Laboratory data

Experiment gives H5C2NO (R3c, hexagonal axes, 162 atoms per cell, diffraction) a conventional cell volume of 1563 Å³.
Experiments find that Tb (P63/mmc, 2 atoms per cell, diffraction) has a conventional cell volume of 64.26 Å³.
Experiments find that LiH7C4O2 (P21/c, 56 atoms per cell, 100 K, diffraction) has a conventional cell volume of 512.5 Å³.
Experiments find that KFeF3 (perovskite, Pm-3m, Z = 1, 298 K, cubic) has a conventional cell volume of 70.04 Å³.
Experiment gives SmMgNi4 (MgCu4Sn type, F-43m, Z = 4) a conventional cell volume of 351.4 Å³.
Experiment gives Sc (alpha, hcp, P63/mmc, 2 atoms per cell, 298 K) a conventional cell volume of 49.94 Å³.
Experiments find that C14H12CuN2O8S2 (P-1, 39 atoms per cell, 100 K, diffraction) has a conventional cell volume of 391 Å³.
Experiments find that PbTiO3 (tetragonal perovskite, P4mm, 5 atoms per cell) has a conventional cell volume of 63.08 Å³.
Experiments find that MgGeN2 (Pna21, Z = 4, 293 K, powder XRD) has a conventional cell volume of 188.9 Å³.
Experiment gives HoBa2Cu3O6 (oxygen-deficient perovskite, P4/mmm, 12 atoms per cell, single crystal, 298 K, X-ray four-circle diffraction) a conventional cell volume of 176.6 Å³.
Experiments find that Sc2O3 (cubic, Ia-3, 80 atoms per cell) has a conventional cell volume of 954.2 Å³.
Experiments find that Gd5Si4 (Pnma, Z = 4, diffraction) has a conventional cell volume of 851.3 Å³.